{"formula": "Sr3PCl3", "sg": "Pm-3m", "xc": "PET-OMAD-S (machine-learned potential)", "lowest optical phonon at the zone centre (negative if imaginary) [cm⁻¹]": 50.18, "mean linear thermal expansion coefficient at 300 K [10⁻⁶/K]": 15.47, "mean Grüneisen parameter at 300 K": 1.271, "heat capacity at constant pressure at 300 K [J/(mol K)]": 170.73, "entropy at 298.15 K [J/(mol K)]": 279.44}
{"formula": "KSbClF3", "sg": "Pbca", "xc": "r2SCAN meta-GGA", "vibrational entropy (50 K) [J/(mol K)]": 30.6, "vibrational entropy (100 K) [J/(mol K)]": 79.2, "vibrational entropy (200 K) [J/(mol K)]": 153.0, "vibrational entropy (298 K) [J/(mol K)]": 204.6, "vibrational entropy (600 K) [J/(mol K)]": 303.0, "vibrational entropy (1000 K) [J/(mol K)]": 378.0}
{"formula": "Ta3W6NbMo2", "sg": "Immm", "xc": "PBEsol+DMFT", "electronic heat capacity coefficient γ [mJ/(mol K²)]": 14.10}
{"formula": "CaCo6Sb4", "sg": "P-6m2", "xc": "r2SCAN meta-GGA", "energy above hull [meV/atom]": 241, "cohesive energy [eV/atom]": 3.70, "states at Fermi level [per eV per atom]": 0.37, "unenhanced Sommerfeld coefficient [mJ/(mol K²)]": 9.5, "density [g/cm³]": 8.09, "formation energy with spin-orbit coupling [eV/atom]": -0.008}
{"formula": "ZrNiSb", "sg": "Pnma", "xc": "r2SCAN meta-GGA", "energy above hull [meV/atom]": 42, "cohesive energy [eV/atom]": 4.98, "states at Fermi level [per eV per atom]": 0.48, "unenhanced Sommerfeld coefficient [mJ/(mol K²)]": 3.36, "density [g/cm³]": 8.45, "formation energy with spin-orbit coupling [eV/atom]": -0.683}
{"formula": "Ni3Ga7", "sg": "Im-3m", "xc": "r2SCAN meta-GGA", "isochoric heat capacity (50 K) [J/(mol K)]": 77, "isochoric heat capacity (100 K) [J/(mol K)]": 164, "isochoric heat capacity (200 K) [J/(mol K)]": 221, "isochoric heat capacity (298 K) [J/(mol K)]": 236, "isochoric heat capacity (600 K) [J/(mol K)]": 246, "isochoric heat capacity (1000 K) [J/(mol K)]": 248}
{"formula": "EuCuO2", "sg": "R-3m", "xc": "r²SCAN+U", "energy above hull [meV/atom]": 0.0, "states at Fermi level [per eV per atom]": 0.12, "unenhanced Sommerfeld coefficient [mJ/(mol K²)]": 1.16, "density [g/cm³]": 6.29}
{"formula": "Hf2VCN2", "sg": "Cm", "case": "on the lattice of Nb2VCN2", "xc": "PBEsol+DMFT", "electronic heat capacity coefficient γ [mJ/(mol K²)]": 13.716}
{"formula": "MgZrO3", "sg": "R3c", "xc": "first-order quasi-harmonic phonons in HSE06 (with r²SCAN's k-mesh correction)", "Reuss bulk modulus at 300 K by HSE06 [GPa]": 158.6, "mean linear thermal expansion from 300 to 1000 K by HSE06 [10⁻⁶/K]": 9.63, "mean linear thermal expansion at 300 K by HSE06 [10⁻⁶/K]": 8.0, "mean Grüneisen parameter at 300 K by HSE06": 1.40, "heat capacity at constant pressure at 300 K by HSE06 [J/(mol K)]": 96.0, "thermal pressure coefficient at 300 K by HSE06 [MPa/K]": 3.84}
{"formula": "Co3Al4", "sg": "R-3m", "case": "(10-11) surface, 3.4 Å film", "xc": "PBEsol+DMFT", "electronic heat capacity coefficient γ [mJ/(mol K²)]": 48.706}
{"formula": "RbGd3F10", "sg": "P63mc", "xc": "r2SCAN meta-GGA", "vibrational entropy (50 K) [J/(mol K)]": 38, "vibrational entropy (100 K) [J/(mol K)]": 119, "vibrational entropy (200 K) [J/(mol K)]": 274, "vibrational entropy (298 K) [J/(mol K)]": 391, "vibrational entropy (600 K) [J/(mol K)]": 620, "vibrational entropy (1000 K) [J/(mol K)]": 795}
{"formula": "Zn2SiO4-III", "sg": "Pnma", "xc": "r²SCAN, quasi-harmonic to first order, at constant pressure, with the electrons' part, if any", "heat capacity at constant pressure at 300 K by r2SCAN [J/(mol K)]": 123.2, "expt.": "Zn2SiO4 (R-3): heat capacity 123.3 J/(mol K) (298.15 K, evaluated compilation)"}
{"formula": "Pd3In", "sg": "Pm-3m", "case": "-0.8% uniaxial strain along [111]", "xc": "PBEsol+DMFT", "electronic heat capacity coefficient γ [mJ/(mol K²)]": 4.692}
{"formula": "Ca2GaMoO6", "sg": "P21/c", "xc": "r²SCAN+U", "vibrational entropy (50 K) [J/(mol K)]": 7, "vibrational entropy (100 K) [J/(mol K)]": 39, "vibrational entropy (200 K) [J/(mol K)]": 120, "vibrational entropy (298 K) [J/(mol K)]": 191, "vibrational entropy (600 K) [J/(mol K)]": 343, "vibrational entropy (1000 K) [J/(mol K)]": 465}
{"formula": "ZrPtAuIn", "sg": "F-43m", "xc": "r2SCAN meta-GGA", "energy above hull [meV/atom]": 75, "cohesive energy [eV/atom]": 5.02, "states at Fermi level [per eV per atom]": 0.44, "unenhanced Sommerfeld coefficient [mJ/(mol K²)]": 4.12, "density [g/cm³]": 13.28, "formation energy with spin-orbit coupling [eV/atom]": -0.717}
{"formula": "SrPd2Ga", "sg": "R-3m", "xc": "r2SCAN meta-GGA", "energy above hull [meV/atom]": 4, "cohesive energy [eV/atom]": 3.97, "states at Fermi level [per eV per atom]": 0.44, "unenhanced Sommerfeld coefficient [mJ/(mol K²)]": 4.12, "density [g/cm³]": 7.92}